First-principles data

When IrGa3 (P42/mnm) is measured, the formation enthalpy is -165 kJ/mol, or -0.427 eV/atom (298 K, direct synthesis calorimetry). IrGa$_{3}$ (space group P4$_{2}$/mnm, tetragonal) was studied in the RPA on formation and cohesion (on r²SCAN's orbitals), where its atomisation energy per atom within the random phase approximation (RPA) equals 4.23 eV atom⁻¹ and its RPA-calculated E$_{form}$ equals -0.372 eV atom⁻¹.
Within r²SCAN, Sc$_{2}$RhCuIn$_{4}$ (space group Amm2, orthorhombic) is found to have an enthalpy of formation of -0.49 eV atom⁻¹.